DFT results

At the r²SCAN+rVV10 level, monoclinic YLa3Ca2Te6 (C2/m) shows an energy above hull of 31 meV/atom, a cohesive energy of 4.84 eV/atom, a states at Fermi level of 0.50 per eV per atom, an unenhanced Sommerfeld coefficient of 14.0 mJ/(mol K²), a density of 5.83 g/cm³ and a formation energy with spin-orbit coupling of -1.788 eV/atom.
According to DFT-r2SCAN, orthorhombic gallium orthotantalate (GaTaO4) (Cmmm) has an isochoric heat capacity (50 K) of 15.0 J/(mol K), an isochoric heat capacity (100 K) of 42.0 J/(mol K), an isochoric heat capacity (200 K) of 87.0 J/(mol K), an isochoric heat capacity (298 K) of 111.6 J/(mol K), an isochoric heat capacity (600 K) of 137.4 J/(mol K) and an isochoric heat capacity (1000 K) of 145.2 J/(mol K).
According to PBEsol+DMFT, orthorhombic ZnPt2Rh (Cmmm) (-4.5% equibiaxial strain in (001)) has an electronic heat capacity coefficient γ of 8.984 mJ/(mol K²).
At the DFT-r2SCAN level, tetragonal WTa2 (I4/mmm) shows a lowest optical phonon at the zone centre (negative if imaginary) of 144.7 cm⁻¹, a mean linear thermal expansion coefficient at 300 K of 5.547 10⁻⁶/K, a mean Grüneisen parameter at 300 K of 1.642, a heat capacity at constant pressure at 300 K of 74.46 J/(mol K) and an entropy at 298.15 K of 110.85 J/(mol K).
According to PBEsol+DMFT, a tetragonal CrW2TiN2(110) slab (P4mm) (6.3 Å thick) has an electronic heat capacity coefficient γ of 10.596 mJ/(mol K²).
At the PBEsol+DMFT level, Zr2NbVN4 (Pmm2) shows an electronic heat capacity coefficient γ of 15.808 mJ/(mol K²).
According to PBEsol+DMFT, V4ZnC2As (P-6m2) (-1.5% uniaxial strain along [11-20]) has an electronic heat capacity coefficient γ of 11.760 mJ/(mol K²).
At the r²SCAN+DMFT at 600 K with a fixed double counting level, monoclinic Ti5HfC6 (C2/m) shows a magnetic ions' share of the states at the poorer edge of the gap by DMFT, taken as 0 if there is no gap or a wide band sets it of 0.00 % and an electronic heat capacity coefficient by DMFT of 4 mJ/(mol K²).
At the DFT-r2SCAN level, rhombohedral PtNi3Co2 (R-3m) shows an energy above hull of 35 meV/atom, a cohesive energy of 4.89 eV/atom, a states at Fermi level of 0.98 per eV per atom, an unenhanced Sommerfeld coefficient of 13.92 mJ/(mol K²), a density of 11.73 g/cm³ and a formation energy with spin-orbit coupling of -0.043 eV/atom.
According to DFT-r2SCAN, hexagonal Zn3Ir2RhY3 (P-62m) has an energy above hull of 7 meV/atom, a cohesive energy of 4.80 eV/atom, a states at Fermi level of 0.43 per eV per atom, an unenhanced Sommerfeld coefficient of 9.09 mJ/(mol K²), a density of 9.32 g/cm³ and a formation energy with spin-orbit coupling of -0.728 eV/atom.
According to r²SCAN+rVV10, melt-quenched amorphous Al0.6Si0.25Sc0.15O0.65N0.65 (remark: a learned potential made the glass) has a vibrational entropy at 300 K of 1.54 k_B per atom and a zero-point energy of 93.9 meV/atom.
At the DFT-r2SCAN level, cubic Co5AgS8 (F-43m) shows a vibrational entropy (50 K) of 18 J/(mol K), a vibrational entropy (100 K) of 77 J/(mol K), a vibrational entropy (200 K) of 218 J/(mol K), a vibrational entropy (298 K) of 332 J/(mol K), a vibrational entropy (600 K) of 557 J/(mol K) and a vibrational entropy (1000 K) of 732 J/(mol K).
According to PBEsol+DMFT, ZrCo2Sb2 (P-3m1) has an electronic heat capacity coefficient γ of 12.320 mJ/(mol K²).
At the PET-MAD, anharmonic (SCPH), at 300 K, on a structure that the potential relaxed and DFT didn't level, cubic SnCuNi2 (Fm-3m) (temperature: 300) shows a volume at 300 K by SCPH in a learned potential of 13.15 Å³ per atom and a vibrational entropy at 300 K by SCPH in a learned potential of 141.2 J/(mol K). As measured, it has a volume of 13.05 Å³/atom (diffraction).
At the r²SCAN, harmonic, at constant volume level, TiGe (Pnma) shows a harmonic heat capacity at 298 K by r2SCAN of 45.4 J/(mol K).
At the r²SCAN+rVV10 level, tetragonal Bi2InCa (P4/mmm) shows an energy above hull of 101 meV/atom, a cohesive energy of 2.91 eV/atom, a states at Fermi level of 0.48 per eV per atom, an unenhanced Sommerfeld coefficient of 4.52 mJ/(mol K²), a density of 7.96 g/cm³ and a formation energy with spin-orbit coupling of -0.432 eV/atom.
According to PBEsol+DMFT, a cubic GaCo2V(110) slab (Fm-3m) (4.0 Å thick) has an electronic heat capacity coefficient γ of 18.092 mJ/(mol K²).
At the DFT-r2SCAN level, orthorhombic MnMo2Ta3 (Cmmm) shows an energy above hull of 49 meV/atom, a cohesive energy of 6.52 eV/atom, a states at Fermi level of 0.59 per eV per atom, an unenhanced Sommerfeld coefficient of 8.28 mJ/(mol K²), a density of 13.77 g/cm³ and a formation energy with spin-orbit coupling of -0.136 eV/atom.
At the PBEsol+DMFT level, trigonal CuAg3Co2 (P3m1) shows an electronic heat capacity coefficient γ of 124.14 mJ/(mol K²).
At the DFT-r2SCAN level, orthorhombic In2Ru2La3 (Pnma) shows an energy above hull of 3 meV/atom, a cohesive energy of 4.67 eV/atom, a states at Fermi level of 0.52 per eV per atom, an unenhanced Sommerfeld coefficient of 8.54 mJ/(mol K²) and a density of 8.08 g/cm³.
According to r²SCAN+rVV10, monoclinic Bi2Sr5 (C2/c) has an energy above hull of 66 meV/atom, a cohesive energy of 2.89 eV/atom, a states at Fermi level of 0.39 per eV per atom, an unenhanced Sommerfeld coefficient of 6.44 mJ/(mol K²), a density of 4.77 g/cm³ and a formation energy with spin-orbit coupling of -0.754 eV/atom.
According to DFT-r2SCAN, rhombohedral BiSrO3 (R3) has an isochoric heat capacity (50 K) of 26.5 J/(mol K), an isochoric heat capacity (100 K) of 56.5 J/(mol K), an isochoric heat capacity (200 K) of 91.5 J/(mol K), an isochoric heat capacity (298 K) of 106.5 J/(mol K), an isochoric heat capacity (600 K) of 119.5 J/(mol K) and an isochoric heat capacity (1000 K) of 123.0 J/(mol K).
According to DFT-r2SCAN, Ba2ScZn3Sn4 (P-4m2) has an energy above hull of 37 meV/atom, a cohesive energy of 3.09 eV/atom, a states at Fermi level of 0.31 per eV per atom, an unenhanced Sommerfeld coefficient of 7.2 mJ/(mol K²), a density of 6.12 g/cm³ and a formation energy with spin-orbit coupling of -0.531 eV/atom.
According to r²SCAN, harmonic, Pd3CdH (Pm-3m) (element: H) has a ratio of the lowest phonon gap's upper edge to its lower (1 if there is no gap) by r2SCAN of 1.36, a zero-point energy by r2SCAN of 32.3 meV per atom, a vibrational entropy at 298 K by r2SCAN of 172.0 J/(mol K), a mean frequency of H's vibrations by r2SCAN of 368 cm⁻¹, a mean force constant of H by r2SCAN of 8 N/m and a root-mean-square displacement of H along one axis at 0 K by r2SCAN of 0.2154 Å.
At the DFT-r2SCAN level, orthorhombic nickel disilicide (NiSi2) (Cmce) shows an isochoric heat capacity (50 K) of 6.9 J/(mol K), an isochoric heat capacity (100 K) of 27.6 J/(mol K), an isochoric heat capacity (200 K) of 54.9 J/(mol K), an isochoric heat capacity (298 K) of 64.5 J/(mol K), an isochoric heat capacity (600 K) of 72.0 J/(mol K) and an isochoric heat capacity (1000 K) of 73.8 J/(mol K).
At the DFT-r2SCAN level, rhombohedral Bi4F15 (R-3c) shows an energy above hull of 3 meV/atom, a cohesive energy of 3.47 eV/atom, a states at Fermi level of 0.24 per eV per atom, an unenhanced Sommerfeld coefficient of 11.0 mJ/(mol K²), a density of 6.26 g/cm³ and a formation energy with spin-orbit coupling of -2.166 eV/atom.
According to DFT-r2SCAN, rhombohedral HfMgAs2 (R-3m) has an energy above hull of 0.0 meV/atom, a cohesive energy of 4.39 eV/atom, a states at Fermi level of 0.15 per eV per atom, an unenhanced Sommerfeld coefficient of 1.40 mJ/(mol K²), a density of 7.13 g/cm³ and a formation energy with spin-orbit coupling of -0.932 eV/atom.
According to DFT-r2SCAN, CoSn3 with 2 of 8 Co atoms replaced by Ni and 12 of 24 Sn atoms by Pb (remark: it fails the test of stability) has a volume change on forming from the elements of -5.60 %, a heat of formation of 0.0503 eV/atom and an energy above competing phases of 0.0906 eV/atom.
At the PBEsol+DMFT level, tetragonal Pt2PdCoN (P4/mmm) shows an electronic heat capacity coefficient γ of 35.915 mJ/(mol K²).
According to DFT-r2SCAN, cubic Mg3Y (Pm-3m) has an energy above hull of 27 meV/atom, a cohesive energy of 2.38 eV/atom, a states at Fermi level of 0.94 per eV per atom, an unenhanced Sommerfeld coefficient of 8.84 mJ/(mol K²) and a density of 2.65 g/cm³.
At the DFT-PBEsol level, cubic AuCa2As (Fm-3m) shows a lowest optical phonon at the zone centre (negative if imaginary) of 59.34 cm⁻¹, a mean linear thermal expansion coefficient at 300 K of 17.51 10⁻⁶/K, a mean Grüneisen parameter at 300 K of 1.712, a heat capacity at constant pressure at 300 K of 99.00 J/(mol K) and an entropy at 298.15 K of 169.88 J/(mol K).
At the PBEsol+DMFT level, anti-CdI2-type Ti2O (P-3m1) shows an electronic heat capacity coefficient γ of 3.024 mJ/(mol K²).